First-principles data

1. tetragonal In2MgP4Sn (I-42m): r2SCAN+rVV10 formation energy -0.38 eV/atom
2. tetragonal Sb2SiTi5 (I4/mcm): r2SCAN formation energy -0.70 eV/atom
3. orthorhombic Ni2ScSi2Ta (Pmn21): r2SCAN formation energy -0.79 eV/atom
4. cubic barium iodide (Fm-3m): r2SCAN+rVV10 formation energy -2.06 eV/atom; vs measured: BaI2 (PbCl2 type, Pnma): formation enthalpy -144 kcal/mol (298 K)
5. tetragonal PReTcV (I-4): r2SCAN formation energy -0.50 eV/atom
6. trigonal AlNaS2 (P-3m1): r2SCAN+rVV10 formation energy -1.40 eV/atom
7. rock-salt SnS (Fm-3m): r2SCAN+rVV10 formation energy -0.43 eV/atom; vs measured: SnS (Pnma): formation enthalpy -100 kJ/mol (298 K)
8. orthorhombic ILiMn2Te2 (Cmc21): r2SCAN formation energy -0.79 eV/atom
9. rhombohedral CIn7Nb2 (R-3m): r2SCAN formation energy -0.16 eV/atom
10. cubic Cl3Cs4F (Pm-3m): LDA formation energy -2.27 eV/atom
11. orthorhombic AgTeTl (Pnma): HSEsol formation energy -0.25 eV/atom; vs measured: formation enthalpy -62.8 kJ/mol (298 K, EMF)
12. monoclinic MoSi4W (P21/m): PBE formation energy -0.42 eV/atom
13. NaAg2Sb (Cmcm): r2SCAN formation energy -0.21 eV/atom
14. LiAlSiS4 (I-4): HSEsol formation energy -1.13 eV/atom
15. MnCoSi (P-3m1): r2SCAN+rVV10 formation energy -0.40 eV/atom
16. LiPtH2 (R-3m): r2SCAN formation energy -0.39 eV/atom